First-principles data

Mg$_4$Ag$_4$Sb$_3$As (space group P$\bar{4}$3m); r²SCAN; computed E$_g$ 0.00 eV
ε-InSe, two-dimensional structure, 2-layer slab; LDA; computed E$_g$ 1.00 eV; vs measured: InSe (P-6m2): optical gap 1.9 eV (film, 2 layers, 300 K, photoluminescence)
ZnGeN$_2$ (space group R$\bar{3}$m); PBE; computed E$_g$ 0.83 eV; vs measured: ZnGeN2 (orthorhombic, Pna21): band gap 3.3 eV (direct)
strontium platinum hydride Sr$_2$PtH$_6$ (space group Cmce); PBEsol; computed E$_g$ 0.89 eV
lead tin sulfide PbSnS$_2$ (space group R$\bar{3}$m); HSE06; computed E$_g$ 0.24 eV; vs measured: PbSnS2 (Pnma): optical gap 1.05 eV
Ga$_2$AlP$_2$Sb (space group I$\bar{4}$m2); PBEsol; computed E$_g$ 0.47 eV
LuHfSbO$_6$ (space group P$\bar{3}$1c); r2SCANh; computed E$_g$ 4.74 eV
cesium fluoride CsF$_4$ (space group I$\bar{4}$2d); r²SCAN; computed E$_g$ 2.58 eV
indium gallium aluminum phosphide In$_2$GaAlP$_4$ (space group P$\bar{4}$m2), biaxially strained by +1% in the (001) plane; LDA; computed E$_g$ 1.07 eV; vs measured: unstrained Al0.25Ga0.25In0.5P (alloy, F-43m): band gap 2.25 eV (disordered alloy, at direct-indirect crossover composition)
cubic double perovskite Sr$_2$GaSbO$_6$; HSE06; computed E$_g$ 2.90 eV; vs measured: Sr2GaSbO6 (B-site ordered tetragonal double perovskite, I4/m): band gap 3.83 eV (powder, 300 K, diffuse reflectance)
6H-SiC (space group P6$_3$mc); PBE0@PBE; computed E$_g$ 3.56 eV; vs measured: band gap 3.03 eV (6H, 0 K, indirect)
copper beryllium aluminum selenide CuBe$_2$AlSe$_4$ (space group Cmc2$_1$); HSE06; computed E$_g$ 2.96 eV
DyCo2B2 (space group I4/mmm); PBE (remark: 4f levels left out); computed E$_g$ 0.00 eV
cesium strontium lead fluoride Cs$_2$SrPbF$_6$ (space group Pc); r²SCAN; computed E$_g$ 4.49 eV
cesium zirconium oxide Cs$_2$ZrO$_3$ (space group Cmcm); HSE06; computed E$_g$ 5.41 eV
rubidium barium arsenide Rb$_2$BaAs$_2$ (space group R3m); HSE06; computed E$_g$ 0.70 eV
Li2Zr5Se8 (space group C2/m); r²SCAN; computed E$_g$ 0.00 eV
Cu8P4H (space group P4mm), no spin; r²SCAN; computed E$_g$ 0.00 eV
gallium arsenide GaAs, under 3 GPa pressure; PBE0; computed E$_g$ 2.27 eV; vs measured: GaAs (F-43m) at ambient pressure: band gap 1.5 eV (300 K)
Ga$_2$SeS, two-dimensional structure, biaxially strained in plane by -0.5%; HSE06@PBE; computed E$_g$ 3.21 eV
intermetallic Li$_3$Au (space group Fm$\bar{3}$m), +1.5% [001] uniaxial strain; r²SCAN; computed E$_g$ 0.00 eV
LiGaSiO$_4$ (space group R3); r²SCAN; computed E$_g$ 4.92 eV
B$_2$NP (space group P$\bar{4}$m2), +1.5% [001] uniaxial strain; GW (G₀W₀@LDA); computed E$_g$ 1.68 eV
lithium bismuth telluride LiBiTe$_2$ (space group P3m1); HSE06; computed E$_g$ 1.76 eV
zinc manganese fluoride ZnMnF$_6$ (space group R$\bar{3}$); PBE; computed E$_g$ 2.01 eV
rubidium titanium tungsten oxide Rb$_2$TiWO$_6$ (space group R3m); HSE06; computed E$_g$ 3.92 eV
Rb$_2$NbSbO$_6$ (space group P2$_1$/m); r²SCAN; computed E$_g$ 3.44 eV
hexagonal La(OH)3 (space group P63/m); HSE06; computed E$_g$ 5.37 eV
cubic SrZrO3 (space group Pm-3m); DD-r2SCANH with spin-orbit coupling; computed E$_g$ 5.90 eV
C (space group Fd$\bar{3}$m), biaxially strained by +1% in the (001) plane; GW (G₀W₀@PBE); computed E$_g$ 5.06 eV; vs measured: unstrained C (diamond, Fd-3m): band gap 5.3 eV (300 K)
sodium copper oxide NaCuO (space group I4/mmm); HSE06; computed E$_g$ 2.68 eV
c-BN, under 4 GPa pressure; RPBE; computed E$_g$ 4.64 eV; vs measured: BN (zincblende, F-43m) at ambient pressure: band gap 6.4 eV (300 K)